RhGeS (space group P2_1) by r2SCAN => elastic constant (C46) -19.1 GPa
osmium silicide (OsSi2) (space group Cmce) by HSE06 => calculated band gap 1.4 eV; vs lab value: band gap 1.4 eV (thermal activation of high-temperature resistivity)
barium copper telluride (BaCu2Te2) (space group I4/mmm) by HSE06 => calculated band gap 0.8 eV
MoPdPt (space group Imm2) by r2SCAN => nearest neighbours (Pd–Pt) 2.71 Å, nearest neighbours (Mo–Pt) 2.75 Å
Ta-Pd compound Ta5Pd2 (space group I4/mmm) by r2SCAN => states at the Fermi level 0.79 per eV per atom
Fe-Ni-Cu compound FeNi9Cu2 (space group P4/mmm) by r²SCAN+SOC => orbital moments (spins along c, Cu) 0.003 μB, orbital moments (spins along a, Cu) 0.001 μB
Co-Ni-Pt compound CoNiPt2 (space group Cmmm) by r²SCAN+SOC => spin magnetisation 0.83 T
LN-type ZnTiO3, electrons as charge carriers by HSE06+SOC => Seebeck coefficient at 300 K (doping 1e+18 per cm³) -790 μV/K, Seebeck coefficient at 300 K (doping 1e+19 per cm³) -591 μV/K, Seebeck coefficient at 300 K (doping 1e+20 per cm³) -394 μV/K, Seebeck coefficient at 300 K (doping 1e+21 per cm³) -206 μV/K
Fe2RhAl4 (space group P2/m) by r2SCAN => bulk modulus 133 GPa
Hf6C2B (space group P-31c) by PBEsol => volume 16 Å³ per atom
K4ZnP2 (space group R-3m), at 300 K by r²SCAN+rVV10 => median free path (heat carriers) 16 nm, median speed (heat carriers) 2.2 km/s, median lifetime (heat carriers) 6.9 ps
palladium platinum antimonide (Pd5PtSb2) (space group Pbam) by PBEsol => volume 16 Å³ per atom
PdIn5S8 (space group F-43m) by r2SCAN => states at the Fermi level 0.34 per eV per atom
cobalt gallium oxide (CoGa2O4) (space group Fd-3m) by HSE06, on the structure from r²SCAN+U => electronic permittivity 3.80
RbSO4F (space group P-1) by r2SCAN => distance to the next valence band 0.01 eV
Mg2InSbN4 (space group Pmn2_1) by r²SCAN+SOC => undoped Seebeck coefficient (900 K) -737 μV/K
Zr-Pd-Ga compound Zr2PdGa (space group P4/mmm), Al-for-Ga substitution, Al doping level: 12.5% by r2SCAN => lattice constant a 3.057 Å, lattice constant c 7.861 Å, mean distance from the doped site to its 12 nearest neighbours 2.971 Å, change in volume per atom 0.146 %
Mn4(C2O4)(PO4)2·2H2O (space group P2_1/c) by HSE06 => sizes of the largest moments within atomic spheres (Mn) 4.24 μB
HgBeO2 (space group Cccm) by r²SCAN+rVV10 => magnetic moment 0.0 μB per atom
BaAg2VSe3S (space group P1), (100) slab, terminated by a half-occupied layer of Ba over Se by r²SCAN+rVV10 => work function 3.4 eV
delafossite CuGaO2, under uniaxial strain of +1.5% in the [11-20] direction by AM05 => electron effective mass 0.44 electron masses
La-Pd-In compound La2Pd4In5 (space group Fmmm) by r2SCAN => quadrupole coupling size (Pd) 57.4 MHz, highest NQR line (Pd) 16.7 MHz
Au-Ag-Cu compound Au3Ag12Cu (space group P4/mmm), Pd-for-Ag substitution (site 1 of 5), 1 out of 24 by r²SCAN+SOC (remark: doubtful: it includes the strain energy of another functional's geometry) => substitution energy -0.3 eV
Ruddlesden-Popper Ba2PbO4 (space group I4/mmm) by r2SCAN (remark: has imaginary modes) => most imaginary phonon frequency -57 cm-1, highest phonon frequency 644 cm-1, highest longitudinal phonon frequency at gamma 622 cm-1
Sc-Rh-Pt compound ScRhPt6 (space group P4/mmm) by r2SCAN => mean interband ε2 from 800 to 2500 nm 57
sodium phosphide (NaP5) (space group Pnma) by r2SCAN => electron density of states mass 1.4 m_e, effective density of conduction states at 300 K 4.1e+19 per cm³, distance to the next conduction band 0.00 eV, hole mass 0.65 m_e, hole density of states mass 1.9 m_e, effective density of valence states at 300 K 6.5e+19 per cm³
rhombohedral NiTiO3 (0001)/orthorhombic Ca2Si (100) stack by r²SCAN+rVV10 => work of separation 2.65 J/m², shortest distance across 2.21 Å, interface dipole 1.46 eV
NbOF3 (space group Aem2) by r²SCAN+rVV10 => electron mass within layers 0.56 m_e, electron density of states mass 2.3 m_e, effective density of conduction states at 300 K 8.6e+19 per cm³, distance to the next conduction band 1.07 eV, hole mass 1.6 m_e, hole mass within layers 1.1 m_e
Heusler YAu2In, (111) slab, terminated by In over Au and, on the other side, terminated by Au over Y by r2SCAN => mean surface energy 1.07 J/m², mean tensile surface stress averaged over directions 1.5 N/m
hafnium niobium carbide (Hf2Nb3C5) (space group C2/m), Ti-for-Nb substitution (site 1 of 2), 1 out of 9 by r2SCAN => substitution energy -0.6 eV
D019 WCo3, In-for-W substitution, 1 out of 6 by PBEsol+DMFT => largest lasting moment of a d shell in the paramagnet 0.240 μB, largest instantaneous moment of a d shell 1.462 μB
Ni2Mn3O8 (space group C2/m) by r2SCAN => density 5.35 g/cm³, energy above competing phases 51 meV/atom, cohesive energy 4.96 eV/atom